DFT results

PBEsol+DMFT at 600 K with a fixed double counting, paramagnetic run on Fe3O4 (I4_1/amd, tetragonal), double counting: fixed, kelvin: 600 finished: DMFT gap in the paramagnetic phase = 0.0 eV, maximum persistent local magnetic moment along one axis in the paramagnetic state (DMFT) = 4.0 Bohr magnetons, max. local √⟨m_z²⟩ (DMFT) = 4.03 Bohr magnetons
HSE run on WMoSe4 (P-6m2, hexagonal) finished: calculated E_g^dir = 1.63 eV; vs measured: WMoSe4 (alloy, P63/mmc): smallest direct gap 1.56 eV (optical absorption at room temperature)
r2SCAN+rVV10 run on BaS (P6_3/mmc, hexagonal) finished: atomic volume = 32 A^3/atom; vs measured: BaS (Fm-3m): volume 32.58 Å³/atom (diffraction)
DFT-LDA run on CuAu-ordered Ga2PAs, -1% biaxial strain in the (001) plane finished: atomic volume = 21 A^3/atom
HSE06@PBE run on SiO2 (Cc), at 6 GPa finished: calculated band-gap energy = 8.0 eV; vs measured: SiO2 (phase not stated) at ambient pressure: band gap 9.0 eV (indirect)
r2SCAN+rVV10 run on BaGeP2Se6 (P2_1, monoclinic) finished: formation energy per atom = -0.7 eV per atom
PBE0@PBE run on GaAs, -1.5% uniaxial strain along [110] finished: calculated smallest direct gap = 1.897 eV; vs measured: unstrained GaAs (F-43m): band gap 1.35 eV (direct)
GW (G0W0@PBE) run on wurtzite MgTe finished: calculated band-gap energy = 3.7 eV; vs measured: band gap 3.49 eV (β, wurtzite, direct)
r2SCAN+rVV10 run on K2AgAuTe2 (P2/m, monoclinic) (remark: without LO-TO splitting) finished: top zone-centre optical mode = 217 cm-1
SevenNet-0 (machine-learned potential) run on Hf3ZrN4 (P-6m2, hexagonal) finished: lowest zone-center optical phonon frequency (negative if imaginary) = 78.29 cm-1
r2SCAN with independent particles and HSE06's gap run on MgMoO4 (P-42_1m, tetragonal), gap: HSE06, wavelength: 589, thickness: 500 finished: IPA optical dielectric constant = 5.31
optB88-vdW run on FeB-type HfSi (Pnma), (100) surface, 10.4 Å film finished: average DOS within approximately ±0.2 eV of the Fermi level = 0.533 states/eV per atom
r²SCAN run on CaCu6O8 (Fm-3m, cubic) finished: formation energy per atom = -1.0 eV per atom
r²SCAN run on K5BiWO4 (C2, monoclinic), no spin finished: formation energy per atom = -1.7 eV per atom
r2SCAN+D4, harmonic run on SiH4 (I-42m, tetragonal) finished: lowest Γ-point optical phonon frequency (r2SCAN, negative if imaginary) = 204 cm-1, largest vibrational wavenumber at the Brillouin-zone centre (r2SCAN, LO shift omitted) = 2238 cm-1, softest cell-doubling zone-boundary phonon in r2SCAN (imaginary frequencies given as negative) = 46 cm-1, max. imag. phonon freq. (r2SCAN, listed as negative, 0 if none) = 0 cm-1, maximum phonon frequency (r2SCAN) = 2256 cm-1, first moment of the normalized r2SCAN phonon density of states = 957 cm-1
r2SCAN+rVV10 run on NaTlBi2S4 (C2/m, monoclinic) finished: ρ_calc = 6.37 g cm⁻³, energy above the lowest-energy combination of other phases = 5 meV per atom, E_coh = 3.30 eV per atom